compound & method & volume of the unit cell \\
\hline
Fe3BO5 (Pbam, Z = 4, diffraction) & experiment & 357.8 Å³, or 9.94 Å³ per atom \\
UPt (Cmcm, Z = 4, diffraction) & experiment & 175.5 Å³, or 21.93 Å³ per atom \\
LaOsPO (P4/nmm, Z = 2) & experiment & 137.8 Å³, or 17.22 Å³ per atom \\
SrRh2 (cubic Laves phase C15 (MgCu2 type), Fd-3m, Z = 8, 300 K, powder XRD) & experiment & 457.8 Å³, or 19.07 Å³ per atom \\
Ag2CoScF7 (Imma, 44 atoms per cell, powder) & experiment & 621.3 Å³, or 14.12 Å³ per atom \\
Zn2MoSeO7 (P21, Z = 2, 293 K, diffraction) & experiment & 305.2 Å³, or 13.87 Å³ per atom \\
Ni3Sn2S2 (R-3m, hexagonal axes, Z = 3, diffraction) & experiment & 341.2 Å³, or 16.25 Å³ per atom \\
Ti(FeGe)6 (P6/mmm, 13 atoms per cell, 2 K, powder neutron diffraction) & experiment & 172.8 Å³, or 13.29 Å³ per atom \\
MoF6 (Pnma, 28 atoms per cell, diffraction) & experiment & 396.6 Å³, or 14.16 Å³ per atom \\
CaNb2O6 (Pbcn, Z = 4, single crystal, single-crystal X-ray photographs) & experiment & 446.9 Å³, or 12.41 Å³ per atom \\
FeSi (FeSi type, P213, 8 atoms per cell) & experiment & 90.34 Å³, or 11.29 Å³ per atom \\
Mn3Al2(SiO4)3 (Ia-3d, 160 atoms per cell, 291.9 K, X-ray powder diffraction at 18.7 °C) & experiment & 1569 Å³, or 9.81 Å³ per atom \\
Ba2In5As5 (Pnma, 48 atoms per cell, 293 K, diffraction) & experiment & 1346 Å³, or 28.03 Å³ per atom \\
NaPH4C2O6 (P2/c, Z = 4, diffraction) & experiment & 586.4 Å³, or 10.47 Å³ per atom \\
Sr2TiO4 (K2MgF4 type, I4/mmm, 14 atoms per cell) & experiment & 190.1 Å³, or 13.58 Å³ per atom \\
Ba(NO2)2(H2O) (P61, Z = 6, single crystal, X-ray diffraction) & experiment & 780.6 Å³, or 13.01 Å³ per atom \\
FePt3 (Pm-3m, Z = 1, X-ray powder diffraction) & experiment & 57.78 Å³, or 14.45 Å³ per atom \\
NiTe2 (pyrite, Pa-3, Z = 4, synthesized under high pressure) & experiment & 259 Å³, or 21.58 Å³ per atom \\
Ti2Fe (Fd-3m, 96 atoms per cell) & experiment & 1454 Å³, or 15.15 Å³ per atom \\
CoRh2O4 (spinel, Fd-3m, Z = 8) & experiment & 613 Å³, or 10.95 Å³ per atom \\
GeBi4Te7 (P-3m1, Z = 1, powder XRD) & experiment & 393.8 Å³, or 32.82 Å³ per atom \\
Sr3V2O8 (R-3m, hexagonal axes, Z = 3, diffraction) & experiment & 550.1 Å³, or 14.10 Å³ per atom \\
SiO2 (Pnnm, 108 atoms per cell, 233 K, diffraction) & experiment & 1951 Å³, or 18.06 Å³ per atom \\
Li4Sm3Ge4 (Immm, Z = 2, 200 K, diffraction) & experiment & 429.2 Å³, or 19.51 Å³ per atom \\
Sn3N4 (Fd-3m, Z = 8, powder, neutron diffraction) & experiment & 738 Å³, or 13.18 Å³ per atom \\
CdCO3 (calcite type (otavite), R-3c, hexagonal axes, 30 atoms per cell, 299 K, X-ray diffraction) & experiment & 341.7 Å³, or 11.39 Å³ per atom \\
TiSe2 (hexagonal, P-3m1, 3 atoms per cell) & experiment & 65.19 Å³, or 21.73 Å³ per atom \\
Cd10(AsO4)6Cl2 (apatite, P63/m, 42 atoms per cell) & experiment & 568.3 Å³, or 13.53 Å³ per atom \\
GaSb (diamond-like, F-43m, 8 atoms per cell) & experiment & 226.5 Å³, or 28.31 Å³ per atom \\
Ni2Ce (Cu2Mg type (C15), Fd-3m, Z = 8) & experiment & 371.7 Å³, or 15.49 Å³ per atom \\
BN (zinc blende, F-43m, 8 atoms per cell, 295 K, single-crystal x-ray diffraction) & experiment & 47.25 Å³, or 5.91 Å³ per atom \\
MnB2 (P6/mmm, 3 atoms per cell, diffraction) & experiment & 23.76 Å³, or 7.92 Å³ per atom \\